crystal & symmetry & case & functional & remark & result & experiment \\
\hline
CuAg2C3N3S3 & Cm & +3.6% biaxial strain in the (001) plane & LDA & - & atomic volume 20.0 Å^3/atom & - \\
trigonal Pd7Pt4Cu & P-3m1 & - & r²SCAN & - & formation enthalpy -0.04 eV atom⁻¹ & - \\
rhombohedral InMo6S8 & R-3 & - & r²SCAN & - & formation enthalpy -0.77 eV atom⁻¹ & - \\
Zr8Co2RhCu & C222 & - & r²SCAN & - & number of 4d electrons per zirconium atom in filled states 3.1; occupied Zr 4d band centre relative to E_F -1.61 eV; number of 3d electrons per cobalt atom in filled states 7.9; occupied Co 3d band centre relative to E_F -2.00 eV; number of 4d electrons per rhodium atom in filled states 8.3; occupied Rh 4d band centre relative to E_F -3.28 eV & - \\
monoclinic BiCuO2 & P2_1/m & - & r2SCAN+rVV10 & - & hole effective mass along the b axis 1.0 mₑ; effective hole mass along a direction tilted 7° from the normal to the b–c plane 1.6 mₑ; effective hole mass along a direction tilted 7° from the c axis 6.2 mₑ & - \\
tetragonal AlNbO4 & I-4m2 & - & PET-OMat-S+D3(BJ) (machine-learned potential) & - & minimum optical phonon frequency ω_min at the Γ point (imaginary modes negative) 167.7 cm⁻¹; direction-averaged lattice contribution to the thermal conductivity at room temperature 12.02 W/(m K); lattice thermal conductivity perpendicular to the c axis at room temperature 14.05 W/(m K); c-axis lattice thermal conductivity at room temperature 7.942 W/(m K); average κ_L at room temperature (isotopically pure) 12.02 W/(m K) & AlNbO4 (C2/m): thermal conductivity = 2 W/(m K) (polycrystal, 90.6% dense, 298 K, laser flash with DSC heat capacity) \\
trigonal Ba2Ag & P-3m1 & (10-10)-oriented surface, 4.1 Å thin film & HSE & - & calculated VBM–CBM gap 0.00 eV & - \\
tetragonal Sn3O4 & P4_2/mbc & - & r²SCAN & - & electron effective mass 0.35 mₑ & - \\
chalcopyrite CuGaTe2 & - & - & r2SCAN+rVV10 & - & aa component of the lattice thermal conductivity tensor at room temperature (BTE with r2SCAN force constants) 13.06 W/(m K); lattice contribution to the thermal conductivity along b at room temperature (Boltzmann transport, r2SCAN meta-GGA) 13.06 W/(m K); c-axis lattice thermal conductivity at room temperature from the Boltzmann transport equation with r2SCAN 13.14 W/(m K); phonon mean free path at 50% cumulative lattice thermal conductivity at room temperature (BTE, r2SCAN) 191.3 nm; isotope-pure κ_ph at room temperature, averaged over directions (BTE, r2SCAN) 13.36 W/(m K); τ_4ph⁻¹/τ_tot⁻¹ for heat-carrying modes (r2SCAN-BTE, T = 300 K) 16.2 % & thermal conductivity = 7.4 W/(m K) (300 K), thermal conductivity = 8 W/(m K) (polycrystal, 295 K, laser flash with Dulong-Petit heat capacity) \\
ZrTeS4 & C2/m & sheet, 5 layers & rVV10 & - & energy of cleavage 0.38 J/m^2 & - \\
Mg2TiSnO6 & R3 & at 300 K & r²SCAN & - & cutoff frequency for 50% of the phonon heat transport 81 cm⁻¹; cutoff frequency for 90% of the phonon heat transport 188 cm⁻¹ & - \\
SrGa2Bi & P4/mmm & on the lattice of SrSn2Bi & HSE & - & minimum optical phonon frequency ω_min at the Γ point (imaginary modes negative) -70.75 cm⁻¹ & - \\
spinel Sn3N4 & Fd-3m & - & BLYP & - & elastic modulus C33 215 GPa; elastic modulus C44 117 GPa; elastic modulus C66 117 GPa & - \\
Mn(SeO4)2 & C2/m & - & r2SCAN+rVV10 & - & shear modulus 11.9 GPa; Young's modulus E 30.3 GPa; lateral contraction ratio ν 0.28; density 3.84 g cm⁻³; bulk modulus under hydrostatic loading 16.6 GPa; elastic anisotropy (universal index) 8.6 & - \\
rhombohedral ThH2I2 & R-3m & - & r2SCAN+rVV10 & - & E_hull 14 meV per atom; cohesive energy (E_coh) 3.87 eV atom⁻¹; density 6.71 g cm⁻³; DFT+SOC formation energy -1.073 eV atom⁻¹ & - \\
tetragonal Cu3NiS4 & I-42m & - & r2SCAN + SOC & - & spin contribution to the magnetization 0.13 T & - \\
tetragonal ZrS & P4/nmm & 300 K & r²SCAN & - & median mean free path of heat-carrying phonons 12 nm; κ-weighted median phonon speed 2.9 km/s; median relaxation time of heat-carrying phonons 3.5 ps & - \\
rhombohedral Pb3TeO6 & R-3 & - & r²SCAN & - & formation enthalpy -1.21 eV atom⁻¹ & - \\
K2Mn(SeO3)2 & R-3m & - & r2SCAN+U & - & shear modulus 25.5 GPa; Young's modulus E 66.1 GPa; lateral contraction ratio ν 0.30; density 3.78 g cm⁻³; bulk modulus under hydrostatic loading 52.3 GPa; elastic anisotropy (universal index) 1.5 & - \\
orthorhombic BaCrF5 & P2_12_12_1 & - & r2SCAN+U & - & formation enthalpy -3.62 eV atom⁻¹ & - \\
orthorhombic LuPtAl & Pnma & (100)-oriented surface, 10.0 Å thin film & HSEsol+SOC & - & calculated VBM–CBM gap 0.00 eV & - \\
tetragonal YNi4As2 & P4_2/mnm & dilute limit of Zr doping & r²SCAN & it replaces Y; with a chemical potential of -2.67 eV for the replaced atom & solution enthalpy referenced to the pure solute element -2.11 eV & - \\
La2H2Cl3I & P3m1 & neutral F interstitial, 32-atom cell & HSE06+D3(BJ) & doubtful: a hybrid seldom loses a moment, so this one has probably kept a false state from its start & calculated largest spacing between adjacent energy levels near the Fermi level 4.295 eV; calculated highest occupied to lowest unoccupied eigenvalue gap 0.000 eV; net spin magnetization integrated over the cell 0.000 μ_B; maximum local spin moment 0.000 μ_B & - \\
C20H8F6O6 & P-1 & - & r2SCAN+rVV10 & - & formation enthalpy -0.44 eV atom⁻¹ & - \\